DFT results

When K2PbHfTe4 in P2/m is calculated with r²SCAN+rVV10 shifted to the HSE06 gap, the calculated absorption onset relative to the band gap is 0.40 eV, the direct absorption onset at α = 10 μm⁻¹ is 2.08 eV, the coefficient of direct absorption for 589 nm light is 12 per μm and the ideal solar cell efficiency for a 0.5 μm thick absorber with direct absorption only is 19.9 %.

Experiment gives NbO2 (I41/a) a volume of 11.72 Å³/atom (diffraction). When α-NbO2 is calculated with r²SCAN+D4, the average volume per atom is 12 Å³ per atom.